Values from experiment

By experiment, one obtains for LaCoPO (P4/nmm, Z = 2, powder XRD) a unit cell volume of 131.9 Å³.